Simulation summary

crystal  symmetry  system  measured  method  result
Sr$_2$LaMn$_2$O$_7$  I4mm, tetragonal  opposite spins on successive (100) layers  Sr2LaMn2O7 (bilayer Ruddlesden-Popper, tetragonal, type-A AFM, I4/mmm): ordered moment 2.63 μB (for Mn, 20 K, single crystal neutron diffraction)  SOGGA11  electronic density of states near the Fermi level (within about 0.4 eV) 0.168 states/eV per atom; largest single-site spin moment (m$_{max}$) 3.100 μB
CrTeCl  P3m1, trigonal  -  -  HSE06 hybrid DFT  calculated min. direct gap 2.06 eV; calculated SOC-corrected band gap 0.73 eV
calcium-intercalated graphite (CaC$_6$)  -  -  -  r2SCAN meta-GGA  plasma energy ħω_p along a 7.1 eV; ω$_p$ (E ∥ c) 3.4 eV
ZrTi$_2$ZnC  P4/mmm, tetragonal  -  -  r2SCAN meta-GGA  lightness (L*) 77; CIE 1976 a* coordinate -3; CIE 1976 b* coordinate 1; CIELAB chroma C* 4
Ti$_3$Mo$_2$(0001) surface  R$\bar{3}$m, rhombohedral  18.3 Å thick film  -  HSE12s  electron work function 3.6 eV
RbCrCl3  C2/c  -  -  r2SCAN+U+rVV10  Rb 4p PDOS per atom integrated over occupied states 6.0; occupied Rb 4p band centre relative to the VBM -10.86 eV; Cr 3d PDOS per atom integrated over occupied states 4.6; occupied Cr 3d band centre relative to the VBM -2.10 eV; Cl 3p PDOS per atom integrated over occupied states 5.6; occupied Cl 3p band centre relative to the VBM -3.82 eV
K$_3$GdV$_2$O$_8$  P2$_1$/m, monoclinic  -  -  r2SCAN meta-GGA  K 3p PDOS per atom integrated over occupied states 6.0; occupied K 3p band centre relative to the VBM -11.38 eV; Gd 5d PDOS per atom integrated over occupied states 1.1; occupied Gd 5d band centre relative to the VBM -2.47 eV; Gd 4f PDOS per atom integrated over occupied states 7.1; occupied Gd 4f band centre relative to the VBM -2.19 eV
Sc$_2$VO$_4$(AsO$_4$)  I$\bar{4}$m2, tetragonal  electrons in the conduction band  -  r2SCAN with spin–orbit coupling  S at carrier concentration 1e+18 cm⁻³ and T = 300 K -573 μV K⁻¹; S at carrier concentration 1e+19 cm⁻³ and T = 300 K -376 μV K⁻¹; S at carrier concentration 1e+20 cm⁻³ and T = 300 K -189 μV K⁻¹; S at carrier concentration 1e+21 cm⁻³ and T = 300 K -55 μV K⁻¹
Ag2ZnSnS4  I-42m  (103) surface  -  r2SCAN meta-GGA  surface formation energy 0.5 J m-2
Na2SiO3  Cmc21  -  -  r2SCAN meta-GGA  ω$_{LO}$,max 1107 cm^-1
C$_6$H$_6$CdCl$_2$N$_4$  P2$_1$/c, monoclinic  -  -  r2SCAN+rVV10  CBM effective mass 28.00 m₀
CsAg$_3$Se$_2$  P$\bar{3}$m1, trigonal  -  -  r2SCAN with spin–orbit coupling  energy separation of the spin-split valence bands 0.00 meV; spin-splitting parameter α of the valence band 0.00 eV Å; CB spin splitting 0.00 meV; coefficient α of the linear-in-k spin splitting in the conduction band 0.00 eV Å
ScPt$_4$Zn$_3$  I4/mmm, tetragonal  -  -  r2SCAN meta-GGA  DOS at the Fermi level 0.24 per eV per atom
CdZnHfSe$_4$  I$\bar{4}$, tetragonal  -  -  DFT (PBEsol)  directional harmonic mean hole mass ⟨1/m$_h$*⟩⁻¹ 0.777 m₀
MnCo$_4$Ga$_5$(100) surface  P4/mmm, tetragonal  MnCo$_4$ termination above 5 Ga and, on the other side, 5 Ga termination above MnCo$_4$  -  r2SCAN meta-GGA  averaged surface energy E$_{surf}$ 2.04 J m-2; tensile surface stress averaged over both faces and all in-plane directions 1.9 N/m
Tc$_2$Al  I4/mmm, tetragonal  -  -  r2SCAN meta-GGA  enthalpy of formation -0.5 eV atom⁻¹
Pu3Ga  P4mm  -  -  HSE06 hybrid DFT  calculated band-gap energy 0.0 eV
C$_{36}$H$_{24}$Cl$_4$N$_2$O$_8$  P$\bar{1}$, triclinic  -  -  r2SCAN+rVV10  N 2p PDOS per atom integrated over occupied states 3.5; occupied N 2p band centre relative to the VBM -6.73 eV; Cl 3p PDOS per atom integrated over occupied states 5.0; occupied Cl 3p band centre relative to the VBM -3.30 eV
BeGePAs  Cc, monoclinic  -  -  r2SCAN meta-GGA  a-axis length 7.484 Å; b 7.492 Å; c-axis lattice parameter 6.487 Å
zinc-blende AlSb  -  temperature: 100  -  r2SCAN+rVV10  κ$_L$,c(100 K) from DFT (r2SCAN) + phonon BTE 226.29 W/mK
YHf$_2$Ir$_3$  P4/mmm, tetragonal  Mössbauer hyperfine parameters of 193Ir  -  r2SCAN meta-GGA  site-averaged isomer shift δ$_{IS}$ (rel. to Ir metal) 1.12 mm/s
Ca$_2$Zn$_2$GeSi  P$\bar{6}$m2, hexagonal  -  -  r2SCAN meta-GGA  lightness (L*) 81; CIE 1976 a* coordinate -4; CIE 1976 b* coordinate 10; CIELAB chroma C* 11
LaNbGe$_3$(11$\bar{2}$0) surface  P6$_3$/mmc, hexagonal  -  -  r2SCAN+rVV10  surface formation energy 1.4 J m-2
Ag$_3$Mg$_2$SbO$_6$  P3$_1$12, trigonal  -  -  r2SCAN meta-GGA  G-modulus 41.4 GPa; Young's modulus of elasticity 112 GPa; Poisson coefficient 0.35; calculated density 6.32 g/cm^3; hydrostatic bulk modulus 116 GPa; universal anisotropy index A^U 7.0